- Hf2V2CN3 [Cmmm, no. 65]: PBEsol+DMFT theoretical band gap Eg 0.00 eV
- Pt2AgCu3 [P4/mmm, no. 123]: LDA theoretical band gap Eg 0.00 eV
- ZrTaNb2 [Fm-3m]: HSE06 theoretical band gap Eg 0.00 eV
- CsRbZrF6 [P-31c]: HSE06 theoretical band gap Eg 8.79 eV
- TiSi2C3 [P3m1, no. 156], 6 GPa: HSE03 theoretical band gap Eg 1.47 eV
- C5H6AgN3O2 [Fdd2, no. 43]: r²SCAN+rVV10 theoretical band gap Eg 1.80 eV
- K4UNb3O12 [Im-3m, no. 229]: HSE06 theoretical band gap Eg 2.70 eV
- MgHgPt3Si [R3m, no. 160]: LDA theoretical band gap Eg 0.00 eV
- ScNbO4 [C2/m]: HSE06 theoretical band gap Eg 4.81 eV [measured: ScNbO4 (P2/c): optical gap 4.8 eV (from a fit with excitons, not a Tauc plot, at room temperature, by diffuse reflectance, on a powder)]
- Ca3In2O6 [I4/mmm, no. 139], cell parameters taken from Sr3In2O6: HSE06 theoretical band gap Eg 2.12 eV
- A15 V3Co, ε_[001] = -3%, uniaxial: HSE06 theoretical band gap Eg 0.00 eV
- Mg3NiO4 [Cmmm]: GW (G₀W₀@r²SCAN) theoretical band gap Eg 5.68 eV
- Ce(H2PO2)3·H2O [P-1, no. 2]: HSE06 theoretical band gap Eg 4.57 eV
- IrSb2 [P21/c], (001) surface, 9.1 Å film: N12-SX theoretical band gap Eg 0.00 eV [measured: bulk IrSb2 (P21/c): band gap 0.98 eV (polycrystal, from high-temperature transport measurements)]
- Rb6Be8O11 [P-1, no. 2]: HSE06 theoretical band gap Eg 4.41 eV
- Ba3V2O7 [P2_1/m, no. 11]: r2SCAN theoretical band gap Eg 0.40 eV